Simulation summary

compound; space group; case; theory; result; experiment
orthorhombic CaBi2S4; Pnma, No. 62; -; r2SCAN+rVV10; "44 component of the elastic stiffness tensor in Voigt notation 13.2 GPa; 55 component of the elastic stiffness tensor in Voigt notation 19.6 GPa; 66 component of the elastic stiffness tensor in Voigt notation 32.4 GPa"; -
beta-Si3N4; P63/m; Ge on Si's site; HSE06 hybrid DFT; "(0/2−) transition level above the valence band 4.73 eV; (0/2−) transition level below the conduction band 1.04 eV"; -
rhombohedral manganese disulphide (MnS2); R-3m, No. 166; -; r2SCAN+rVV10; V/N 20 Å³/atom; MnS2 (Pa-3): volume 18.76 Å³/atom (diffraction)
CaZn3Al; I4mm; -; r2SCAN+rVV10; N(E) within ~0.2 eV of EF 0.389 states/eV per atom; -